Formula  Space group  Case  measured  Theory  Remark  Result
columbite-type ZnV2O6  -  -  ZnV2O6 (C2): volume = 11.07 Å³/atom (diffraction)  r2SCAN meta-GGA  -  volume 10.0 Å³/atom
Ag3Co  I4/mmm, tetragonal  -  -  DFT-LDA  not the ground state; doubtful: differences from other cells or methods may come from unequal k-meshes, smearings or other settings  lowest optical phonon at the zone centre (negative if imaginary) 138.7 cm⁻¹
Ba4PoTe3  Pm-3m, cubic  -  -  r2SCAN+D4  -  lowest optical phonon at the zone centre (negative if imaginary) 38.09 cm⁻¹; mean electronic relative permittivity 5.514; long-wavelength refractive index (mean over directions) 2.348; birefringence (extraordinary less ordinary index) 0.000
Al5Ge  Cmmm  (100) surface  -  r2SCAN meta-GGA  -  surface energy 0.85 J/m2
Ag4TeS5  P-1  -  -  r2SCAN+rVV10  -  shear modulus 8 GPa; Young's modulus 22 GPa
PrFe2Ge2  I4/mmm  -  -  r2SCAN meta-GGA  -  states at the Fermi level per eV per atom of its element (Pr 5d) 0.39; states at the Fermi level per eV per atom of its element (Fe 3d) 0.72; states at the Fermi level per eV per atom of its element (Ge 4s) 0.016; states at the Fermi level per eV per atom of its element (Ge 4p) 0.16
ordered Ba0.5Sr0.5As2  Pm, monoclinic  T = 600 K  -  r2SCAN+rVV10  metallic, and in good metals electrons carry most of the heat; the lattice part leaves out scattering by electrons, so may be too high  lattice thermal conductivity within one 100 nm grain (a) 0.85 W/(m K); lattice thermal conductivity within one 100 nm grain (b) 1.8 W/(m K); lattice thermal conductivity within one 100 nm grain (c) 0.56 W/(m K)
LaCu4Ga  F-43m, cubic  -  -  r2SCAN meta-GGA  -  elastic constant (C11) 135 GPa; elastic constant (C12) 88.4 GPa; elastic constant (C44) 40.4 GPa
NaAgHgGeSSe3  P1  -2% biaxial strain in the (010) plane  -  DFT (PBEsol)  -  volume 25.3 Å³/atom
CsTh2(PO4)3  C2/c, monoclinic  -  -  r2SCAN meta-GGA  -  elastic constant (C44) 45.4 GPa; elastic constant (C55) 49.6 GPa; elastic constant (C66) 28.8 GPa; elastic constant (C15) 5.9 GPa; elastic constant (C25) 7.1 GPa; elastic constant (C35) 0.3 GPa
WMnB  Pmma, orthorhombic  -  -  r2SCAN meta-GGA  -  shear modulus 190 GPa; Young's modulus 462 GPa; Poisson ratio 0.22; density 13 g/cm³; hydrostatic bulk modulus 273 GPa; universal anisotropy index 0.16
C6H5NO4S  P21/c  -  -  r2SCAN+rVV10 shifted to the HSE06 gap  -  onset of direct absorption at 1 per μm 3.33 eV; calculated onset above band gap 0.00 eV; onset of direct absorption at 10 per μm 3.46 eV; direct absorption at 589 nm 0.00 per μm; efficiency of an ideal solar cell 0.5 μm thick by direct absorption 2.1 %
HgInAsSe  R3m  interstitial H  -  HSE06 hybrid DFT  -  transition level above valence band (+1/0) 0.20 eV; transition level below conduction band (+1/0) 0.00 eV
Ag2Co3F8  C2/m, monoclinic  -  -  HSE06 hybrid DFT  -  calculated least direct gap 3.29 eV
Ca3Cu6Sn5  Immm, orthorhombic  -  -  r2SCAN meta-GGA  -  electrons per atom (filled shells, Cu 3d) 9.8; band centre from the Fermi level (filled shells, Cu 3d) -3.23 eV; electrons per atom (filled shells, Sn 5s) 1.6; band centre from the Fermi level (filled shells, Sn 5s) -7.55 eV; electrons per atom (filled shells, Sn 5p) 3.4; band centre from the Fermi level (filled shells, Sn 5p) -2.81 eV
AcInPuO6  P-31c, trigonal  -  -  r2SCAN meta-GGA  -  net moment 0.22 μB/atom
Cs4PtH6  Im-3m  -  -  r2SCAN+rVV10  -  net spin moment (with spin-orbit coupling) 1.41 μB per formula unit
TiSnS4  C2/m  -  -  r2SCAN+rVV10  -  states at the Fermi level 0.044 per eV per atom
HgBeSi2N4  I-4, tetragonal  gap: G0W0, wavelength: 193, period: 100, width: 30, height: 150  -  r2SCAN with the gap of G0W0 from r2SCAN, with independent particles  -  film's refractive index n at 193 nm 2.30; film's extinction coefficient k at 193 nm 0.76
CaAu9Al2  I41/amd, tetragonal  -  -  r2SCAN meta-GGA  -  interband ε2 (0.5 eV) 187; interband ε2 (0.75 eV) 79; interband ε2 (1 eV) 41; interband ε2 (1.25 eV) 25; interband ε2 (1.5 eV) 17; interband ε2 (2 eV) 7.8
Ge2TeSe  R3m  -  -  r2SCAN+rVV10  -  energy above hull 85 meV/atom; cohesive energy 3.40 eV/atom; density 5.44 g/cm³; formation energy with spin-orbit coupling -0.066 eV/atom
chalcopyrite CdSiAs2  I-42d, tetragonal  geometry optimized with r2SCAN  band gap = 1.55 eV (chalcopyrite, at Γ)  QSGW  -  calculated least direct gap 1.71 eV
Hf3Ti3C2N3 (1-11) surface  P1, triclinic  -  -  r2SCAN meta-GGA  -  surface energy 1.87 J/m2
Cu2ZrS3  P21/m, monoclinic  -  -  r2SCAN+rVV10 shifted to the HSE06 gap  -  calculated onset above band gap 0.07 eV; onset of direct absorption at 10 per μm 2.16 eV; direct absorption at 589 nm 6.7 per μm; efficiency of an ideal solar cell 0.5 μm thick by direct absorption 29.5 %
W2MoGeC4  P3m1  -1% biaxial strain in the (11-20) plane  -  PET-OMat-S (machine-learned potential)  -  lowest optical phonon at the zone centre (negative if imaginary) 38.10 cm⁻¹
ScHfIrGa  P4mm, tetragonal  -  -  r2SCAN meta-GGA  -  unscreened plasma energy of free electrons 4.41 eV; least unscreened plasma energy over polarisations 4.07 eV; lowest plasmon 15.31 eV; plasmonic quality −ε1/ε2 at 633 nm 0.07; sunlight absorbed by an opaque piece 44 %; daylight through a 10 nm film 25 %
Cs3PdH5  P4/mbm, tetragonal  mobile electrons  -  HSE06 + SOC  -  highest power factor over relaxation time (600 K) 26 ×10¹⁰ W/(m K² s); highest power factor over relaxation time (900 K) 39 ×10¹⁰ W/(m K² s)
SnGeBi4Se8  -  sheet, +1% biaxial strain in its plane  -  HSE06+D3(BJ)  doubtful: the run may have ended in a false, metastable or unconverged electronic or spin state  calculated smallest direct gap 0.612 eV
Co4RuGa5  P4/mmm, tetragonal  -  -  r2SCAN meta-GGA  -  states at the Fermi level 0.26 per eV per atom
UGa  P-6m2, hexagonal  -  -  DFT-LDA  -  density of states within about 0.4 eV of the Fermi level 1.863 states/eV per atom; energy relative to the Cmmm structure -203.1 meV/atom
Y4Ga3Sn  Imm2  -  -  r2SCAN meta-GGA  -  plasma frequency 2.50 eV; rms Fermi velocity 3.16 ×10⁵ m/s; lowest plasma frequency 1.65 eV; highest plasma frequency 3.13 eV
scheelite ZrGeO4  -  -  -  r2SCAN meta-GGA  -  density 6.02 g/cm³; energy above competing phases -15 meV/atom; cohesive energy 6.29 eV/atom